r2SCAN predicts that Ni3PdIn2 (space group No. 187) has an electronic density of states near the Fermi level (within about 0.2 eV) of 0.799 states/eV per atom, an orientationally averaged unscreened plasma frequency of 3.758 eV, an intraband plasma energy for polarisation parallel to the basal plane of 3.995 eV, a c-axis Drude plasma frequency of 3.234 eV, a (ρλ)_avg over directions of 11.93 10⁻¹⁶ Ω m² and a resistivity–mean free path product in the basal plane of 10.68 10⁻¹⁶ Ω m². MS2 gives SnGe (space group No. 164) an electronic density of states near the Fermi level (within about 0.2 eV) of 0.226 states/eV per atom and a mean magnitude of the group velocity on the Fermi surface of 4.727 10⁵ m/s. PW91 predicts that HfSi (space group No. 65) has an electronic density of states near the Fermi level (within about 0.2 eV) of 0.472 states/eV per atom and a mean magnitude of the group velocity on the Fermi surface of 5.062 10⁵ m/s. PBE gives the (1 1 0) surface plane of HfW (space group No. 221) (7.0-Å-thick slab) an electronic density of states near the Fermi level (within about 0.2 eV) of 1.338 states/eV per atom. WC predicts that antifluorite Mg2Sn has an electronic density of states near the Fermi level (within about 0.2 eV) of 0.075 states/eV per atom. r2SCAN predicts that β′-CuZn (under biaxial strain of +2% in the (111) plane) has an electronic density of states near the Fermi level (within about 0.2 eV) of 0.237 states/eV per atom, a mean magnitude of the group velocity on the Fermi surface of 13.43 10⁵ m/s, an orientationally averaged unscreened plasma frequency of 9.866 eV, an intraband plasma energy for polarisation parallel to the basal plane of 9.841 eV, a c-axis Drude plasma frequency of 9.916 eV and a (ρλ)_avg over directions of 7.125 10⁻¹⁶ Ω m². PBE predicts that AgCuSn2 (space group P-3m1) has an electronic density of states near the Fermi level (within about 0.2 eV) of 0.337 states/eV per atom and a mean magnitude of the group velocity on the Fermi surface of 10.70 10⁵ m/s. r2SCAN gives B19 MoIr (space group No. 51) an electronic density of states near the Fermi level (within about 0.2 eV) of 0.662 states/eV per atom and a mean magnitude of the group velocity on the Fermi surface of 5.857 10⁵ m/s. revPBE gives antiperovskite Sc3InN (space group Pm-3m) an electronic density of states near the Fermi level (within about 0.2 eV) of 0.470 states/eV per atom. PBEsol predicts that Co2ZrSi2 (space group No. 139) (20 GPa) has an electronic density of states near the Fermi level (within about 0.2 eV) of 0.430 states/eV per atom, a G_VRH of 148.1 GPa, a Hill Young's modulus EH of 378.3 GPa, an elastic stiffness constant C11 of 433.4 GPa, an elastic stiffness constant C12 of 211.3 GPa and an elastic stiffness constant C13 of 198.4 GPa. PBEsol predicts that face-centered cubic Pd has an electronic density of states near the Fermi level (within about 0.2 eV) of 2.130 states/eV per atom, a mean magnitude of the group velocity on the Fermi surface of 2.939 10⁵ m/s, a G_VRH of 54.06 GPa, a Hill Young's modulus EH of 149.2 GPa, an elastic stiffness constant C11 of 248.3 GPa and an elastic stiffness constant C12 of 185.3 GPa. In the lab, it shows a shear modulus of 48.3 GPa, a Young's modulus of 121 GPa (fcc, 293 K, dynamic), a C11 of 222.13 GPa (single crystal, 293 K, ultrasonic) and a C12 of 176 GPa (single crystal, 300 K). RPBE gives MnPd3 (space group Pm-3m) an electronic density of states near the Fermi level (within about 0.2 eV) of 0.944 states/eV per atom, a mean magnitude of the group velocity on the Fermi surface of 3.381 10⁵ m/s, a spin polarisation near the Fermi level of -3.89 % and a max. atomic spin moment ms of 3.742 μ_B. In experiments on MnPd3 (tetragonal, I4/mmm), the ordered moment is 4.1 μB (for Mn, 77 K). PBEsol gives A15 Ta3Au an electronic density of states near the Fermi level (within about 0.2 eV) of 1.400 states/eV per atom, a G_VRH of 75.96 GPa, a Hill Young's modulus EH of 204.4 GPa, an elastic stiffness constant C11 of 423.9 GPa, an elastic stiffness constant C12 of 119.4 GPa and an elastic stiffness constant C44 of 45.78 GPa. PBE predicts that NiRu (space group No. 166) has an electronic density of states near the Fermi level (within about 0.2 eV) of 1.310 states/eV per atom, a mean magnitude of the group velocity on the Fermi surface of 3.705 10⁵ m/s, an orientationally averaged unscreened plasma frequency of 7.546 eV, an intraband plasma energy for polarisation parallel to the basal plane of 7.892 eV, a c-axis Drude plasma frequency of 6.802 eV and a (ρλ)_avg over directions of 4.617 10⁻¹⁶ Ω m². PBEsol predicts that Al (space group No. 141) has an electronic density of states near the Fermi level (within about 0.2 eV) of 0.494 states/eV per atom and a mean magnitude of the group velocity on the Fermi surface of 13.81 10⁵ m/s. PBEsol gives MoSiAs (space group No. 129) an electronic density of states near the Fermi level (within about 0.2 eV) of 0.570 states/eV per atom, a G_VRH of 89.78 GPa, a Hill Young's modulus EH of 230.4 GPa, an elastic stiffness constant C11 of 249.3 GPa, an elastic stiffness constant C12 of 153.7 GPa and an elastic stiffness constant C13 of 120.0 GPa. WC gives Pd2CuAu (space group No. 156) (lattice fixed to that of Pd2CuIn) (remark: doubtful) an electronic density of states near the Fermi level (within about 0.2 eV) of 0.800 states/eV per atom. PBE predicts that NaBi (space group P4/mmm) has an electronic density of states near the Fermi level (within about 0.2 eV) of 0.382 states/eV per atom and a mean magnitude of the group velocity on the Fermi surface of 10.50 10⁵ m/s. PW91 gives Ti3NbN4 (space group P4/mmm) an electronic density of states near the Fermi level (within about 0.2 eV) of 0.425 states/eV per atom. r2SCAN gives TiTaNb2N4 (space group P4mm) an electronic density of states near the Fermi level (within about 0.2 eV) of 0.435 states/eV per atom. LDA gives Ag3In (space group No. 164) an electronic density of states near the Fermi level (within about 0.2 eV) of 0.288 states/eV per atom and a mean magnitude of the group velocity on the Fermi surface of 10.84 10⁵ m/s. r2SCAN gives Zr2Ni (space group I4/mcm) an electronic density of states near the Fermi level (within about 0.2 eV) of 0.934 states/eV per atom. r2SCAN gives TaNbSi (space group P3m1) an electronic density of states near the Fermi level (within about 0.2 eV) of 0.427 states/eV per atom, a mean magnitude of the group velocity on the Fermi surface of 5.409 10⁵ m/s, a G_VRH of 40.77 GPa, a Hill Young's modulus EH of 113.0 GPa, an elastic stiffness constant C11 of 214.8 GPa and an elastic stiffness constant C12 of 119.2 GPa. PBEsol+SOC predicts that antiperovskite Ti3InC (space group No. 221) has an electronic density of states near the Fermi level (within about 0.2 eV) of 0.675 states/eV per atom.